Simulation summary

Compound & Symmetry & System & experimental value & Theory & Remark & Result \\
\hline
magnetoplumbite-type strontium hexaaluminate (10-12) surface & - & terminated by O (out of AlO), with half a layer of Al, AlO, O, 3 Al, Al2O8, O, 5 O, Sr, Al (out of AlO) and Al3O2 beneath & - & r2SCAN meta-GGA & - & surface energy per unit area 2.1 J m⁻² \\
CaCuCrS3 & P21/m & - & - & r2SCAN meta-GGA & - & paramagnetic Curie temperature θp 150 K \\
Y3Pd2 & No. 148 & - & - & a learned potential, harmonic, on a structure that the potential relaxed and DFT didn't & - & lowest zone-center optical phonon frequency (MLIP, imaginary shown as negative) 64 cm⁻¹; ML-potential frequency of the top Gamma-point phonon excluding the LO shift 171 cm⁻¹; MLIP-predicted frequency of the softest cell-doubling mode (negative for an unstable mode) 35 cm⁻¹; wavenumber of the largest imaginary mode from a machine-learned force field (written as negative, 0 if absent) 0 cm⁻¹; maximum phonon frequency (machine-learning potential) 173 cm⁻¹; ⟨ωph⟩ (ML potential) 108 cm⁻¹ \\
La5Co2B6 & R-3m & - & - & r2SCAN meta-GGA & - & La 5d contribution to N(EF) in states per eV per La atom 0.55; La 4f contribution to N(EF) in states per eV per La atom 0.076; Co 3d contribution to N(EF) in states per eV per Co atom 0.36; B 2p contribution to N(EF) in states per eV per B atom 0.092 \\
AuSn on GaN(000-1) & - & - & - & r²SCAN with HSE06 band edges & this method failed its lab check & ΦBn 1.30 eV; ΦBp 1.86 eV \\
a-Ta0.87La0.07Hf0.06O2.4 & - & - & - & r²SCAN+rVV10 & a learned potential made the glass & electronic dielectric constant 4.28; static dielectric constant ε0 20.2 \\
Ni2MnGeO6 & No. 146 & - & - & r²SCAN+U & - & effective mass of electrons 2.10 m0 \\
ZrCo6Ge4Si2 & No. 187 & - & - & PET-OMat-S (machine-learned potential) & without LO-TO splitting & highest Γ-point phonon frequency 393 cm⁻¹ \\
orthorhombic gadolinium aluminate & - & - & - & r2SCAN meta-GGA & - & net spin moment 0.0 μ_B/atom \\
MgBeSe2 & I-42d & F on Se's site & - & HSE06 hybrid DFT & - & trap level Et − Ev (+1/-1) 3.04 eV; trap depth Ec − Et (+1/-1) 0.61 eV \\
Sb2Se3 (antimony triselenide) & No. 167 & - & Sb2Se3 (Pnma): volume = 26.92 Å³/atom (diffraction) & r²SCAN+rVV10 & - & cell volume per atom 30 Å^3/atom \\
ordered Hf0.75Ti0.25P & No. 156 & - & - & r2SCAN meta-GGA & - & shear modulus of elasticity 92.2 GPa; Young's modulus E 229 GPa; Poisson's coefficient ν 0.24; mass density 8.45 g/cm³; B 148 GPa; universal anisotropy index A^U 0.58 \\
Mo3Te2S4 & No. 156 & electron transport & - & HSE06+SOC & - & thermopower S with 1e+18 carriers/cm³ at 300 K 4 uV/K; thermopower S with 1e+19 carriers/cm³ at 300 K 4 uV/K; thermopower S with 1e+20 carriers/cm³ at 300 K 5 uV/K; thermopower S with 1e+21 carriers/cm³ at 300 K -20 uV/K \\
K2Be2AmF8 & No. 166 & - & - & r²SCAN shifted to the HSE06 gap & - & long-wavelength refractive index 1.50; high-frequency dielectric constant 2.26; RI at 589 nm 1.53; zero-frequency electronic birefringence Δn(0) 0.003; Δn at 589 nm 0.010; direct absorption onset at α = 1 μm⁻¹ 3.90 eV \\
Sb8Te3 & R-3m & - & - & r²SCAN+rVV10 & - & shear modulus of elasticity 24.4 GPa; Young's modulus E 59.8 GPa; Poisson's coefficient ν 0.23; mass density 6.48 g/cm³; B 32.7 GPa; universal anisotropy index A^U 3.0 \\
Ba4CaIr3O12 & No. 12 & - & - & r2SCAN meta-GGA & - & net spin moment 0.0 μ_B/atom \\
ZrV6Ga6 & Immm & - & - & r2SCAN meta-GGA & metallic, and in good metals electrons carry most of the heat & bulk/shear modulus ratio 1.70; longitudinal sound velocity 5.54 km s⁻¹; transverse speed of sound 3.18 km s⁻¹; mean sound velocity vm 3.53 km s⁻¹; TD 421 K; amorphous limit of the lattice thermal conductivity 1.1 W/mK \\
Sr3AgGa2 & Cmmm & - & - & r2SCAN meta-GGA & - & Drude plasma energy ħΩ_p 4.47 eV; √⟨v_F²⟩ 6.04 ×10⁵ m/s; ρ0 × λ 16.1 ×10⁻¹⁶ Ω m²; lowest Drude plasma frequency 4.18 eV; Drude plasma energy (maximum over directions) 4.87 eV; product of bulk resistivity and mean free path (ρ0λ) along the optimal axis 14.2 ×10⁻¹⁶ Ω m² \\
Lu2SiSe & No. 166 & - & - & PET-OMAD-S (machine-learned potential) & - & cell volume per atom 22 Å^3/atom \\
Cs2PbClI5 & No. 107 & - & - & r2SCAN meta-GGA & - & D(E) averaged from about 0.4 eV below to about 0.4 eV above EF 0.556 states/eV per atom; largest normal-mode wavenumber at the simulation cell's Brillouin-zone center 219.1 cm⁻¹ \\
WSi2N4/CdI2 heterobilayer & - & - & - & r²SCAN+rVV10 & - & binding energy per unit area 13.8 meV Å⁻²; d_interlayer 3.53 Å; interface dipole barrier -0.0677 eV \\
ordered SrMg0.5Zn3.5 & No. 115 & - & - & r2SCAN meta-GGA & - & phonon energy at which the cumulative resistivity at 77 K reaches 50% of its total 8.9 meV \\
RhSbO4 & No. 14 & - & - & r²SCAN shifted to the HSE06 gap & - & calculated absorption onset relative to the band gap 0.14 eV; direct absorption onset at α = 10 μm⁻¹ 3.53 eV; α_direct at λ = 589 nm 0.00 per μm; ideal PCE at 0.5 μm absorber thickness (direct transitions only) 10.6 % \\
Sc2InGe2 & No. 127 & - & - & r2SCAN meta-GGA & - & small-sphere absorption in water over the 400–700 nm range 11 μm²/μm³; small-sphere absorption in water over the 700–1350 nm range 4.4 μm²/μm³ \\
ZrNBr & R-3m & - & - & r²SCAN+rVV10 & - & rms atomic displacement of zirconium per Cartesian direction at 0 K 0.033 Å; rms atomic displacement of nitrogen per Cartesian direction at 0 K 0.051 Å; rms atomic displacement of bromine per Cartesian direction at 0 K 0.042 Å \\
CaGeO3 (calcium metagermanate) & No. 15 & - & CaGeO3 (perovskite, Pnma): density = 5.17 g/cm³ & r2SCAN meta-GGA & - & mass density 3.98 g/cm³; energy relative to competing phases 14 meV per atom; E_coh 5.42 eV/atom \\
Co2AlSi2 & No. 164 & tin substitutional on aluminum, substitution level 1/9 & - & WC & doubtful: it includes the strain energy of another functional's geometry & substitutional energy 2.2 eV \\
Zr2CuAs3 & No. 115 & - & - & r2SCAN meta-GGA & - & CIELAB lightness 74; CIELAB a* 1; color parameter b* 10; C* value in CIELAB color space 10 \\
amorphous Si28Sb14Ge12Se46 & - & - & - & r²SCAN+rVV10 & a learned potential made the glass; this method failed its lab check; its conductivities tend to be low & vibrational thermal conductivity at 600 K in the Allen–Feldman model 0.163 W/mK \\
In2HgTe2 & No. 11 & - & - & PET-OMat-S (machine-learned potential) & - & enthalpy of formation -0.2 eV/atom \\
HfZrN2O & No. 107 & - & - & r2SCAN meta-GGA & - & cell volume per atom 17 Å^3/atom \\
Mg2InGa2 & P4/mbm & - & - & r2SCAN meta-GGA & - & mean Bader basin volume V_Bader of Mg 6.9 Å3; mean Bader basin volume V_Bader of In 29.2 Å3; mean Bader basin volume V_Bader of Ga 28.9 Å3 \\